When K₃SmGa₃B₁₂S₁₂I [P6₃22] is calculated with revPBE+D3 (remark: 4f levels left out), the calculated direct gap E_g^dir is 2.53 eV. In experiments on K3SmGa3B12S12I (P6322), the optical gap is 2.35 eV (diffuse reflectance).

We ran HSE06+SOC on holes in CsMnO4 [Pnma] (remark: The holes are so heavy that they may hop rather than move in bands, which the calculation assumes) and found that its S at carrier concentration 1e+18 cm⁻³ and T = 900 K is 902 μV/K, its S at carrier concentration 1e+19 cm⁻³ and T = 900 K is 704 μV/K, its S at carrier concentration 1e+20 cm⁻³ and T = 900 K is 506 μV/K and its S at carrier concentration 1e+21 cm⁻³ and T = 900 K is 307 μV/K.

We ran r2SCAN on Ca₃PtGa₃Ge₂ [P-62m] (remark: metallic, and in good metals electrons carry most of the heat) and found that its ratio of bulk to shear moduli (K/G) is 1.44, its speed of longitudinal sound waves is 4.75 km/s, its shear wave velocity is 2.85 km/s, its average sound speed v_avg is 3.15 km/s, its θ_D is 345 K and its glass limit of κ_lat is 0.79 W/mK.

We ran r2SCAN on CoFe₂Si [Fm-3m] and found that its net spin moment is 1.63 Bohr magnetons per atom. As measured, it has a saturation moment per atom of 1.3 μB (polycrystal, 1.8 K, SQUID saturation magnetization).

We ran r2SCAN on NiRhPtZn [F-43m] and found that its bandgap calculated with spin–orbit coupling (SOC) is 0.00 eV.

When Ti₃TaRh [C2/m] is calculated with r2SCAN, the unscreened Drude plasma frequency ħω_p is 3.64 eV, the minimum principal-axis bare plasma energy ħω_p,min is 2.46 eV, the energy of the lowest-lying plasmon is 16.75 eV, the quasi-static Q_LSPR (−ε_1/ε_2) at 633 nm is 0.19, the solar absorptivity of the opaque material is 38 % and the luminous transmittance T_lum for a 10 nm thin film is 20 %.

When ordered Hg₀.₇₅Cd₀.₂₅Te [Pmn2₁] is calculated with r2SCAN+SOC (remark: The undoped crystal's own electrons and holes change the coefficient by 10 μV/K or more up to 10¹⁹ per cm³ at 300 K, up to 10¹⁹ at 600 K and up to 10²⁰ at 900 K, and the second set's often at heavier doping and lower temperature too. Those values, of which some even have their sign reversed, hang on the gap, and on giving electrons and holes the same relaxation time. r2SCAN can close a real gap), the σ_aa/τ at zero doping and T = 300 K is 0.52 ×10¹⁸ per Ω m s, the σ_aa/τ at zero doping and T = 600 K is 1.4 ×10¹⁸ per Ω m s, the σ_aa/τ at zero doping and T = 900 K is 2.4 ×10¹⁸ per Ω m s, the intrinsic σ/τ along b at room temperature is 0.51 ×10¹⁸ per Ω m s, the intrinsic σ/τ along b at 600 K is 1.3 ×10¹⁸ per Ω m s and the intrinsic σ/τ along b at 900 K is 2.4 ×10¹⁸ per Ω m s.

When a Br atom occupying a S lattice site in BaPd₂S₄ [P2₁/m] (reduced coordinates (0.8, 0.25, 0.51), position 2e) is calculated with r2SCAN with HSE06 band edges, the zero-phonon line energy E_ZPL for capture of an electron by the defect with charge +1 is 0.92 eV, the structural relaxation energy after a defect of charge +1 captures an electron is 0.37 eV, the mean phonon energy ħω for electron capture at q = +1 is 18 meV, the lower bound on the electron–phonon coupling strength (Huang–Rhys S) for electron capture at defect charge +1 is 20.7, the classical NMP barrier (e⁻ capture, initial charge state +1) is 0.21 eV and the PL peak position for radiative electron capture by the +1 charge state is 0.55 eV.

When Ba2AcRhO6 [C2/m] is calculated with r2SCAN, the resistivity–mean free path product along the worst axis is 165 ×10⁻¹⁶ Ω m² and the degree of transport spin polarisation is -100 %.

When ScAuPb [F-43m] is calculated with PBEsol, the min. optical phonon freq. at Γ (imag. as negative) is 129.3 cm^-1.

We ran r2SCAN on Sr₂Ir₃ZnSn₄ [P-4m2] and found that its spectral extent of optical hyperbolicity is 0.00 eV and its absorptive part ε_2 of the interband dielectric function averaged from 800 to 2500 nm is 39.

We ran r2SCAN on Li₂Ti₂CoIrSi₂ [P-4m2] and found that its m* of holes parallel to the (001) plane is 1.4 m_e and its m_h* (∥ c) is 4.5 m_e.